| composition | unit-cell volume [Å³], experimental |
|---|---|
| CrSBr (orthorhombic layered, Pmmn, Z = 2, 10 K, quoted from earlier measurement) | 131.9 |
| LaCoPO (P4/nmm, 8 atoms per cell, powder) | 131.9 |
| NaB3O5 (P21/c, 108 atoms per cell, diffraction) | 1201 |
| GdTlPd (P-62m, Z = 3, diffraction) | 198.8 |
| Cd(OH)2 (P-3m1, Z = 1) | 48.84 |
| PrSi2Au2 (I4/mmm, 10 atoms per cell, diffraction) | 188.7 |
| La3Cu3Bi4 (I-43d, Z = 4) | 991 |
| GaNb4S8 (F-43m, Z = 4, X-ray diffraction) | 1006 |
| RbTbSe2 (R-3m, hexagonal axes, Z = 3, 153 K, diffraction) | 364.4 |
| LaCrAsO (P4/nmm, Z = 2, 295 K, time-of-flight neutron powder diffraction) | 147.3 |
| Na5Al3F14 (P4/mnc, Z = 2, diffraction) | 509.1 |
| UOS (PbFCl type, P4/nmm, Z = 2) | 98.86 |